Calculated properties

compound, space group, system, theory, remark, result, measured
Zr3TiFe8, R3m, -, r2SCAN meta-GGA, -, net magnetization 1.17 μ_B/atom, -
antifluorite Li2S, Fm-3m, -1.2% biaxial strain in the (111) plane, DFT (PBEsol), -, theoretical direct band gap 4.275 eV, -
Li4Ta5Os5Al2, I-42m, -, DFT (PBE), -, density ρ 13.31 g/cm^3; energy relative to the most stable decomposition products 194 meV per atom; energy of cohesion 6.16 eV/atom; density of states at the Fermi level 0.65 per eV per atom, -
NaAuTe, P6_3/mmc, temperature: 600, "PET-OMAD, anharmonic (SCPH), on a structure that the potential relaxed and DFT didn't", -, "minimum static SCPH frequency in the supercell at 600 K with a machine-learning interatomic potential 15 cm⁻¹; static ω of the softest cell-doubling phonon (T = 600 K, SCPH, ML potential) 15 cm⁻¹; static frequency of the lowest Γ-point optical phonon at 600 K from SCPH with a machine-learned potential 23 cm⁻¹; SCPH anharmonicity score at 600 K computed with a machine-learned interatomic potential 0.50; V(600 K) from SCPH with an ML potential 27.53 Å³ per atom; MLIP-based SCPH lattice vibrational free energy at 600 K -260.2 meV per atom", -
Be3B2C4N4, C2, -, r2SCAN+rVV10, -, frequency of the lowest-lying optical mode 183 cm⁻¹; highest zone-centre vibrational frequency including the LO shift 2109 cm⁻¹; summed width of the hyperbolic frequency windows 496 cm⁻¹; wavenumber of the lowest infrared-active vibration 197 cm⁻¹, -
NaZn3BO5, P1, -, r2SCAN meta-GGA, -, average volume per atom 10.5 Å³ per atom, -
NaIO3, R3c, -, HSE06 hybrid DFT, -, theoretical band gap Eg 3.83 eV, -
hcp Ag, -, pressure: 4.5 GPa, EAM (force field), -, lowest optical phonon frequency at Γ (imaginary shown as negative) 84.51 cm⁻¹, -
In2O3, C2/m, "(100) surface, 5.8 Å film", PW91, -, E_vac − E_CBM 5.52 eV, In2O3 (Ia-3): surface electron affinity = 4.5 eV
TlRhSn2S6, Cmcm, -, r2SCAN+rVV10, -, density ρ 4.77 g/cm^3; energy relative to the most stable decomposition products -36 meV per atom; energy of cohesion 3.95 eV/atom, -
InCr5S8, C2/m, -, r2SCAN meta-GGA, -, theoretical Eg (direct) 1.28 eV, -
α-CdP2, -, -, r2SCAN+rVV10, -, density ρ 4.18 g/cm^3; energy relative to the most stable decomposition products -28 meV per atom; energy of cohesion 2.98 eV/atom, "density = 4.19 g/cm³ (α, single crystal, directly measured density)"
CsNbTeO6, Imma, -, r2SCAN meta-GGA, -, bulk modulus K 129 GPa, -
Be-doped (10^17.15 cm⁻³) GaAs alloyed with 40% GaP and grown at 600 °C with an anion share of 0.4, -, -, our DFT code (r2SCAN), -, log₁₀ of the hole density in cm⁻³ 17.12; chemical-potential supersaturation -0.937 eV, -
Tb2Mg2Ru, I4/mmm, -, r2SCAN meta-GGA, -, average volume per atom 23.8 Å³ per atom, -
MgO, Fm-3m, +2.4% biaxial strain in the (001) plane, PBEsol+D3(BJ), without LO-TO splitting, highest phonon wavenumber at q = 0 (without LO–TO splitting) 462 cm⁻¹, "unstrained MgO (rocksalt, Fm-3m): highest zone-centre phonon = 396 cm⁻¹ (single crystal, 300 K, infrared spectroscopic ellipsometry)"
Sb in Al6Ga30N36, -, -, VASP (HSE06 on PBE+U geometries), -, defect level position above Ev 1.304 eV; temperature of the DLTS peak 809 K; EPL 1.98 eV; radiative capture coefficient for electrons 2.18 10⁻¹³ cm³/s, -
CdMg2S3, I-4m2, -, PBE0@PBE, -, theoretical direct band gap 4.187 eV, -
PbBi2Po4, R-3m, -, optB86b-vdW, -, net magnetization 0.00 μ_B/atom, -
hexagonal close-packed Re, -, pressure: 8 GPa, DFT (PBEsol), -, lattice parameter a 2.733 Å; lattice parameter c 4.416 Å; density ρ 21.65 g/cm^3; nearest-neighbor distance averaged over all atoms 2.714 Å; d_min(Re–first shell) 2.714 Å; first-shell Re bond distance (max.) 2.733 Å, "Re (hcp, P63/mmc) at ambient pressure: a = 2.761, c = 4.458 Å (293 K), density = 21.02 g/cm³ (293 K)"
LiBeAs, P4/nmm, with the lattice vectors of LiBeP, HSE06@PBE, -, theoretical direct band gap 2.013 eV, -
CaVHO2, I4/mcm, -, HSE06 hybrid DFT, -, theoretical band gap Eg 2.36 eV, -
CrB-type NbB, Cmcm, under uniaxial strain of +0.5% in the [010] direction, DFT (PBE), -, mean density of states in a window of roughly ±0.2 eV centred on EF 0.241 states/eV per atom; average vF 5.889 10⁵ m/s, -
rock-salt GeS, Fm-3m, -, r2SCAN meta-GGA, -, density ρ 4.442 g/cm^3; nearest-neighbor distance averaged over all atoms 2.695 Å; lattice parameter a 5.389 Å; mean bond length between the Ge site and its 6 nearest neighbours 2.695 Å, GeS (amorphous): density = 3.31 g/cm³ (freshly precipitated powder)